Within r2SCAN+rVV10, CaN2 (space group C2/c) is found to have an optical transmission window width above the lowest-energy plasmon of 1.35 eV, a hyperbolic window width ΔE of 1.61 eV, a chroma C* of 4, a CIE L* of 85, a color coordinate a* of 4 and a b* component in CIE L*a*b* color space of 1. Li2P2S6 (space group C2/m, no. 12) was studied in r2SCAN, where its density ρ equals 2.10 g cm⁻³, its formation energy with respect to competing phases equals 16 meV per atom and its cohesive energy equals 3.44 eV atom⁻¹. Within r2SCAN, BaCuTe2 (barium copper telluride) (space group P21/c, no. 14) is found to have a calculated energy gap of 0.0 eV. Within r2SCAN, normal spinel Al2MgO4 (remark: without LO-TO splitting) is found to have a highest optical phonon frequency at Γ of 769 cm^-1. Experiment gives it a highest zone-centre phonon of 768 cm⁻¹ (cubic spinel, single crystal, confocal Raman). Ag2BiO3 (space group Pc) was studied in PBEsol, where its length of lattice vector a equals 6.041 Å, its b-axis length equals 6.246 Å, its unit-cell parameter c equals 11.28 Å and its β (conventional cell) equals 122.3 °. Measurements on it find a = 5.955, b = 6.31 Å (diffraction, on the paper's own axes). Within MACE-MPA-0 (machine-learned potential), the Mo-W compound MoW7 (space group Im-3m, no. 229) is found to have an average volume per atom of 16 Å3/atom. KNa2Sb (potassium sodium antimonide) (space group Fm-3m, no. 225) (pressure: 1.5 GPa) was studied in PBEsol, where its length of lattice vector a equals 7.524 Å, its density ρ equals 3.225 g cm⁻³, its avg. NN distance r_NN equals 3.258 Å, its shortest K–X distance (X in the first shell) equals 3.258 Å, its largest K–ligand distance in the first coordination shell equals 3.258 Å and its relative volume variation equals -6.196 %. Experiment gives KNa2Sb (Fm-3m) at ambient pressure a = 7.727 Å (X-ray diffraction). Within PET-OMAD-S (machine-learned potential), α-GeTe (space group R3m) (-3% biaxial strain in the (0001) plane) is found to have a lowest zone-center optical phonon frequency (negative if imaginary) of 104.0 cm^-1. Within HSE06, Li3BiSe3 (lithium bismuth selenide) (space group R3c, no. 161) is found to have a calculated energy gap of 2.9 eV. Within HSE06, MgIn2S4 (space group P-3m1) is found to have a calculated energy gap of 2.0 eV. Within LDA, SnGe2C3 (space group Cm, no. 8) is found to have a m_h* (harmonic average over directions) of 0.327 m_e. K3LiIrO4 (potassium lithium iridium oxide) (space group C2/c, no. 15) was studied in r2SCAN, where its highest magnetic moment on any atom equals 1.18 Bohr magnetons, its net magnetization equals 0.00 T and its FM stabilisation energy against the most favourable competing order equals -5 meV per magnetic atom.